Calculations on KInCl3F (space group P-6c2) with r2SCAN yield an atomic volume of 30.7 Å3/atom.
With r2SCAN, we obtain for AgCrF5 (space group C2/c) a ΔEf of -2.34 eV per atom.
With r2SCAN, we obtain for SrOs2O6 (space group R32) a maximum altermagnetic spin splitting of 0.10 eV and an energy by which the lowest altermagnetic ordering is favored over its best non-AM competitor of 97.7 meV per magnetic atom.
Calculations on Pb5Sb2Te5 (space group P3m1) with HSE06 yield a calculated min. direct gap of 0.83 eV.
As measured, Sn (I41/amd) at ambient pressure has a volume of 27.05 Å³/atom (diffraction). With PBE, we obtain for β-Sn (space group I41/amd) (at 6 GPa) an atomic volume of 25.7 Å3/atom.
In experiments on unstrained LiZnP (F-43m), the volume is 16.08 Å³/atom (diffraction). With LDA, we obtain for LiZnP (space group F-43m) (-1.5% uniaxial strain along [001]) an atomic volume of 14.5 Å3/atom.
With PBEsol, we obtain for YGaN2 (space group P3m1) (-1% biaxial strain in the (0001) plane) (remark: doubtful) a directional harmonic mean hole mass ⟨1/mh*⟩⁻¹ of 3.169 mₑ.
Calculations on a (100) slab of orthorhombic RuB2 (8.5 Å film) with PBE yield a work function φ of 5.05 eV.
Calculations on an isolated sheet of BP (two layers, turned 180°, B over B) with rev-vdW-DF2 yield a binding energy per unit area between the two layers of 0.317 J/m^2.
With r2SCAN, we obtain for LaCo3Ge2 (space group P6/mmm) a ΔEf of -0.29 eV per atom.
Calculations on Rb3V5O14 (space group P31m) with r2SCAN yield a density of 3.50 g cm⁻³, a decomposition energy ΔEd (compound minus competing phases) of -15 meV atom⁻¹ and a cohesive energy of 5.52 eV per atom.
With EAM (force field), we obtain for hcp Re (space group P63/mmc) (+1.2% biaxial strain in the (0001) plane) a lowest optical phonon frequency at Γ (imaginary shown as negative) of 130.5 cm⁻¹.
Calculations on PtSeTe (space group P3m1) (at 1 GPa) with PBE+D3(BJ) yield a unit cell dimension a of 3.910 Å, a c-axis length of 4.845 Å, a density of 10.40 g cm⁻³, an average nearest-neighbor distance of 2.604 Å, a minimum first-shell distance around Se of 2.582 Å and a maximum first-shell Se–neighbour separation r_max of 2.582 Å.
With r2SCAN, we obtain for GaGe4Si3 (space group P-43m) (no spin) an atomic volume of 21.8 Å3/atom.
In the lab, PtCu3 (ordered L1_2, Pm-3m) at ambient pressure shows a band gap of 0 eV (metallic, no gap). With PBE, we obtain for PtCu3 (space group Pm-3m) (at 9 GPa) a calculated energy gap of 0.00 eV.
With PBEsol, we obtain for CaZn2P2 (space group P-3m1) a CBM effective mass of 0.32 mₑ.